DFT results

SrAg2V4O12 (No. 125) / r²SCAN / vibrational entropy S_vib at T = 50 K 49 J/(mol K) / vibrational entropy S_vib at T = 100 K 142 J/(mol K) / vibrational entropy S_vib at T = 200 K 312 J/(mol K) / vibrational entropy S_vib at T = 298 K 443 J/(mol K) / vibrational entropy S_vib at T = 600 K 722 J/(mol K) / vibrational entropy S_vib at T = 1000 K 950 J/(mol K)
MnAu5Zn (No. 123) / r²SCAN / formation energy relative to the convex hull 48 meV per atom / atomization energy per atom 3.28 eV per atom / electronic density of states at the Fermi level N(EF) 0.30 per eV per atom / bare Sommerfeld coefficient 4.97 mJ/(mol K²) / mass density 14.92 g/cc / ΔHf (incl. SOC) -0.171 eV per atom
WP (No. 187) / r²SCAN / orientation-averaged linear thermal expansion coefficient αL(300 K) 5.175 ×10⁻⁶ K⁻¹ / Grüneisen parameter at 300 K 1.569 / heat capacity Cp at 300 K 43.50 J/(mol K) / entropy at 298.15 K 47.92 J/(mol K)
OsSiTe (No. 31), element: Te / a learned potential, harmonic, at constant volume, on a structure that the potential relaxed and DFT didn't / constant-volume heat capacity CV at 298 K (MLIP, harmonic approximation) 67.5 J/(mol K)
Ti2PSe2 (R-3m) / PBEsol+DMFT / electronic specific heat coefficient 5.705 mJ/(mol K²)
La4RhTe2Se (P2/m) / r²SCAN+rVV10 / formation energy relative to the convex hull 33 meV per atom / atomization energy per atom 5.46 eV per atom / electronic density of states at the Fermi level N(EF) 0.72 per eV per atom / bare Sommerfeld coefficient 13.52 mJ/(mol K²) / mass density 6.69 g/cc / ΔHf (incl. SOC) -1.648 eV per atom
Li3MoO4 (P-1) / r²SCAN, harmonic / band-edge frequency ratio f_upper/f_lower of the first phononic bandgap calculated with r2SCAN (1 if no gap exists) 1 / zero-point vibrational energy (ZPVE) from the r2SCAN meta-GGA 72.8 meV per atom / entropy of lattice vibrations at 298 K at the r2SCAN level 124.0 J/(mol K)
NiPt15Zn4 (No. 123) / r²SCAN / formation energy relative to the convex hull 2 meV per atom / atomization energy per atom 5.10 eV per atom / electronic density of states at the Fermi level N(EF) 0.88 per eV per atom / bare Sommerfeld coefficient 41.8 mJ/(mol K²) / mass density 18.37 g/cc / ΔHf (incl. SOC) -0.289 eV per atom
a-Zr–La–Si–O (24 at.% Zr, 5.5 at.% La, 4.8 at.% Si and 65.8 at.% O) / r²SCAN+rVV10 (remark: a learned potential made the glass) / vibrational contribution to the entropy at 300 K 2.31 k_B per atom / zero-point energy 70.4 meV per atom
Ba2Au2SbAs (No. 187) / r²SCAN+rVV10 / formation energy relative to the convex hull 14 meV per atom / atomization energy per atom 4.05 eV per atom / electronic density of states at the Fermi level N(EF) 0.06 per eV per atom / bare Sommerfeld coefficient 0.78 mJ/(mol K²) / mass density 8.30 g/cc / ΔHf (incl. SOC) -1.058 eV per atom
TaTi2Se6 (C2/m), -3.6% biaxial strain in the (001) plane / PBEsol+DMFT / electronic specific heat coefficient 10.998 mJ/(mol K²)
La4MgIn3 (No. 139) / r²SCAN / formation energy relative to the convex hull 36 meV per atom / atomization energy per atom 3.60 eV per atom / electronic density of states at the Fermi level N(EF) 0.86 per eV per atom / bare Sommerfeld coefficient 16.24 mJ/(mol K²) / mass density 6.16 g/cc
TiPt2Zn2 (Cmmm) / r²SCAN / formation energy relative to the convex hull 95 meV per atom / atomization energy per atom 4.46 eV per atom / electronic density of states at the Fermi level N(EF) 0.39 per eV per atom / bare Sommerfeld coefficient 4.65 mJ/(mol K²) / mass density 12.94 g/cc / ΔHf (incl. SOC) -0.645 eV per atom
Ag2ZnSnTe4 (I-42m) / r²SCAN+rVV10 / formation energy relative to the convex hull 37 meV per atom / atomization energy per atom 2.90 eV per atom / electronic density of states at the Fermi level N(EF) 0.011 per eV per atom / bare Sommerfeld coefficient 0.24 mJ/(mol K²) / mass density 5.98 g/cc / ΔHf (incl. SOC) -0.210 eV per atom
Ta2GaC MAX phase (P63/mmc) / r²SCAN, quasi-harmonic to first order, at constant pressure, with the electrons' part, if any / r2SCAN isobaric heat capacity at 300 K 85.2 J/(mol K)
Nb12SeS3 (No. 202) / PBEsol+DMFT / electronic specific heat coefficient 29.36 mJ/(mol K²)
Nb2Ir2In(100) surface (No. 127), 11.5 Å film / PBEsol+DMFT / electronic specific heat coefficient 11.880 mJ/(mol K²)
Pt5Al3 (No. 55) / r²SCAN / formation energy relative to the convex hull 0.0 meV per atom / atomization energy per atom 5.86 eV per atom / electronic density of states at the Fermi level N(EF) 0.29 per eV per atom / bare Sommerfeld coefficient 5.52 mJ/(mol K²) / mass density 15.09 g/cc / ΔHf (incl. SOC) -0.923 eV per atom [expt.: density = 15.342 g/cm³ (X-ray), formation enthalpy = -704 kJ/mol (quoted from the de Boer and Pretorius compilations)]
MgB2GeO6 (No. 148) / GGA-PBEsol / lowest q = 0 optical phonon frequency ν_opt (minus sign if imaginary) 260.2 1/cm / direction-averaged optical dielectric constant 3.373 / orientation-averaged linear thermal expansion coefficient αL(300 K) 7.166 ×10⁻⁶ K⁻¹ / Grüneisen parameter at 300 K 1.144 / heat capacity Cp at 300 K 152.1 J/(mol K) / entropy at 298.15 K 116.8 J/(mol K)
BaCr(PO4)2 (No. 12) / r²SCAN+U / molar heat capacity at constant volume at 50 K 34 J/(mol K) / molar heat capacity at constant volume at 100 K 83 J/(mol K) / molar heat capacity at constant volume at 200 K 154 J/(mol K) / molar heat capacity at constant volume at 298 K 198 J/(mol K) / molar heat capacity at constant volume at 600 K 260 J/(mol K) / molar heat capacity at constant volume at 1000 K 283 J/(mol K)
Zr2SnO6 (Pbcn) / PET-MAD, harmonic, at constant volume, on a structure that the potential relaxed and DFT didn't / constant-volume heat capacity CV at 298 K (MLIP, harmonic approximation) 171.0 J/(mol K)
AgPdSe2 (No. 160) / r²SCAN / formation energy relative to the convex hull 90 meV per atom / atomization energy per atom 3.19 eV per atom / electronic density of states at the Fermi level N(EF) 0.44 per eV per atom / bare Sommerfeld coefficient 4.12 mJ/(mol K²) / mass density 7.76 g/cc
Ti2Ir3In (No. 123) / r²SCAN / formation energy relative to the convex hull 46 meV per atom / atomization energy per atom 6.27 eV per atom / electronic density of states at the Fermi level N(EF) 0.51 per eV per atom / bare Sommerfeld coefficient 7.20 mJ/(mol K²) / mass density 13.99 g/cc / ΔHf (incl. SOC) -0.733 eV per atom
Dy4Ni10Ga21 (No. 12) / r²SCAN / formation energy relative to the convex hull 9 meV per atom / electronic density of states at the Fermi level N(EF) 0.28 per eV per atom / bare Sommerfeld coefficient 23.5 mJ/(mol K²) / mass density 8.52 g/cc